{"formula": "tetragonal Bi2MgSr", "sg": "P4/nmm", "xc": "r2SCAN+rVV10", "absorption of a small sphere in water (400 to 700 nm) [μm²/μm³]": 8.8, "absorption of a small sphere in water (700 to 1350 nm) [μm²/μm³]": 14}
{"formula": "tetragonal Ga3La2MgZn4", "sg": "P-4m2", "xc": "r²SCAN", "bulk modulus [GPa]": 72}
{"formula": "C15H10O2", "sg": "P-1", "xc": "r2SCAN+rVV10", "electrons per atom (filled shells, C 2p)": 2.8, "band centre from the valence band top (filled shells, C 2p) [eV]": -5.26, "electrons per atom (filled shells, H 1s)": 0.7, "band centre from the valence band top (filled shells, H 1s) [eV]": -6.22, "electrons per atom (filled shells, O 2p)": 4.5, "band centre from the valence band top (filled shells, O 2p) [eV]": -4.84}
{"formula": "ZnO", "case": "Ca migration by the interstitial mechanism, wurtzite, charge +2", "xc": "RPA+ on r2SCAN's orbitals", "remark": "In r2SCAN a form with the displaced host atom further from the guest, or the host further rearranged, lies up to 0.3 eV below the lowest compact form; this method missed its lab check", "migration barrier (within the (0 0 1) plane) [eV]": 0.47}
{"formula": "tetragonal AgCa2Ge2", "sg": "P4/mbm", "xc": "r²SCAN", "reflectance (450 nm) [%]": 40, "reflectance (550 nm) [%]": 43, "reflectance (633 nm) [%]": 51, "reflectance (650 nm) [%]": 50}
{"formula": "trigonal Cl6LiNbTl", "sg": "P-31c", "xc": "r2SCAN+rVV10", "electron density of states mass [m_e]": 2.6, "effective density of conduction states at 300 K [per cm³]": 1.1e+20, "distance to the next conduction band of its spin [eV]": 0.04, "distance to the conduction bottom of the other spin [eV]": 0.45, "hole mass [m_e]": 12, "hole density of states mass [m_e]": 9.5}
{"formula": "rhombohedral HfN4YZr2", "sg": "R3m", "xc": "the Boltzmann equation for a metal (r2SCAN, scaled by Ziman's formula, with PBEsol's spin-orbit correction)", "phonon-limited resistivity at 77 K by Ziman's formula in r2SCAN, with any correction for spin-orbit coupling [μΩ cm]": 1.80}
{"formula": "rhombohedral GdO2Sc", "sg": "R-3m", "xc": "r²SCAN", "nearest neighbours (Sc–O) [Å]": 2.01, "nearest neighbours (Gd–O) [Å]": 2.34}
{"formula": "CaNiGa3Ge", "sg": "I4mm", "xc": "r²SCAN", "states at the Fermi level [per eV per atom]": 0.30}
{"formula": "InS", "sg": "P63/mmc", "xc": "HSE06 with spin–orbit coupling", "undoped conductivity over relaxation time (a, 900 K) [×10¹⁸ per Ω m s]": 9e-05, "undoped conductivity over relaxation time (c, 900 K) [×10¹⁸ per Ω m s]": 0.00017}
{"formula": "orthorhombic CrN3Th2", "sg": "Immm", "xc": "r2SCAN with spin–orbit coupling", "orbital moments (spins along [−0.02 1 0], Cr) [μB]": -0.037, "orbital moments (spins along c, Cr) [μB]": -0.024}
{"formula": "orthorhombic CeCoCsS3", "sg": "Cmcm", "xc": "r2SCAN+rVV10", "spin polarisation of current [%]": -100}
{"formula": "orthorhombic CuH3Na2", "sg": "Cmce", "case": "substitutional Mg on the Cu site (Mg_Cu)", "xc": "r2SCAN with HSE06 band edges", "transition level above valence band (+1/0) [eV]": 2.65, "transition level below conduction band (+1/0) [eV]": 1.00, "transition level above valence band (0/-1) [eV]": 2.66, "transition level below conduction band (0/-1) [eV]": 0.98}
{"formula": "ZnMg4Se2Te3", "sg": "I-4m2", "xc": "GGA-PBEsol", "lowest optical phonon at the zone centre (negative if imaginary) [cm⁻¹]": 36.63}
{"formula": "monoclinic C12H12MnN10O2", "sg": "P21/c", "xc": "r2SCAN+rVV10", "electrons per atom (filled shells, Mn 3d)": 5.2, "band centre from the valence band top (filled shells, Mn 3d) [eV]": -1.97, "electrons per atom (filled shells, C 2p)": 2.5, "band centre from the valence band top (filled shells, C 2p) [eV]": -6.24, "electrons per atom (filled shells, O 2p)": 5.1, "band centre from the valence band top (filled shells, O 2p) [eV]": -5.62}
{"formula": "tetragonal Al4Pt3TiY2", "sg": "P-4m2", "xc": "r²SCAN", "density [g/cm³]": 8.18}
{"formula": "monoclinic NiO4W", "sg": "C2/m", "xc": "r2SCAN+U", "mean on site force constant (Ni) [N/m]": 197, "mean on site force constant (W) [N/m]": 872, "mean on site force constant (O) [N/m]": 285}
{"formula": "orthorhombic GaNb2Rh", "sg": "Pmmm", "xc": "r²SCAN", "unscreened plasma energy of free electrons [eV]": 5.75, "least unscreened plasma energy over polarisations [eV]": 5.18, "lowest plasmon [eV]": 18.01, "sunlight absorbed by an opaque piece [%]": 38, "daylight through a 10 nm film [%]": 18, "width of hyperbolic range [eV]": 0.00}
{"formula": "rhombohedral Ge2Pb2STe3", "sg": "R3m", "xc": "MACE-MPA-0 (machine-learned potential)", "remark": "without LO-TO splitting", "highest zone-center phonon frequency [cm-1]": 209}
{"formula": "hexagonal LaMg3", "sg": "P63/mmc", "xc": "r²SCAN", "states at the Fermi level [per eV per atom]": 0.90}
{"formula": "h-BN", "case": "Zn at an interstitial site (Zn_i)", "xc": "r2SCAN+rVV10 with HSE06 band edges", "emission width at 300 K (electron capture at charge +1) [eV]": 0.56}
{"formula": "Sr2PtRhO6", "sg": "C2/m", "xc": "r²SCAN", "net magnetic moment [μB/atom]": 0.00}
{"formula": "tetragonal BaSb2Zn2(100) surface", "sg": "P4/nmm", "case": "slab thickness = 12.6 Å", "xc": "r²SCAN", "surface energy [J/m2]": 0.41}
{"formula": "orthorhombic Al3Hf2", "sg": "Fdd2", "xc": "r²SCAN", "formation energy [eV/atom]": -0.48}
{"formula": "orthorhombic Mg4Pd4Y3", "sg": "Immm", "xc": "r²SCAN", "width of hyperbolic range [eV]": 0.00, "mean interband ε2 from 800 to 2500 nm": 49}
{"formula": "orthorhombic O5SnSr2Zn", "sg": "Cmc21", "xc": "r²SCAN", "remark": "signs depend on the cell's orientation", "second-harmonic coefficient (d32) [pm/V]": 0.71, "second-harmonic coefficient (d31) [pm/V]": -0.56, "second-harmonic coefficient (d33) [pm/V]": -0.16}
{"formula": "a-Lu0.9Ca0.1O1.45 on a 4H-SiC substrate", "xc": "r2SCAN with hybrid band edges", "remark": "a learned potential made the glass; this method failed a lab check: barrier for electrons", "electron barrier [eV]": -0.227}
{"formula": "CaAuZnGa2", "sg": "Imm2", "xc": "r²SCAN", "permittivity at 633 nm (ε1)": -0.49, "permittivity at 633 nm (ε2)": 25}
{"formula": "cubic F3NSr3(100) surface", "sg": "Pm-3m", "case": "outermost layer SrF2, subsurface Sr2NF, from the bulk band edges", "xc": "HSE", "surface ionization energy [eV]": 2.49}
{"formula": "L21 AlCu2Ti", "xc": "AM05", "density of states within about 0.2 eV of the Fermi level [states/eV per atom]": 0.410, "mean Fermi velocity [10⁵ m/s]": 5.137}
{"formula": "rhombohedral CrSiTe3", "sg": "R-3", "xc": "r2SCAN with spin–orbit coupling", "spin magnetisation [T]": 0.25, "experimental value": "saturation moment per atom 0.56 μB (single crystal, 2 K, vibrating sample magnetometry)"}
{"formula": "orthorhombic InMgS4Y", "sg": "Imma", "xc": "r2SCAN with spin–orbit coupling", "remark": "The undoped crystal's own electrons and holes change the coefficient by 10 μV/K or more up to 10¹⁸ per cm³ at 900 K, and the second set's often at heavier doping and lower temperature too. Those values hang on the gap, and on giving electrons and holes the same relaxation time. r2SCAN usually makes a gap too narrow. HSE06 gives these bands a gap of 1.69 eV", "undoped conductivity over relaxation time (a, 600 K) [×10¹⁸ per Ω m s]": 6.1e-05, "undoped conductivity over relaxation time (a, 900 K) [×10¹⁸ per Ω m s]": 0.0056, "undoped conductivity over relaxation time (b, 600 K) [×10¹⁸ per Ω m s]": 5.4e-05, "undoped conductivity over relaxation time (b, 900 K) [×10¹⁸ per Ω m s]": 0.0048, "undoped conductivity over relaxation time (c, 600 K) [×10¹⁸ per Ω m s]": 5.7e-05, "undoped conductivity over relaxation time (c, 900 K) [×10¹⁸ per Ω m s]": 0.0051}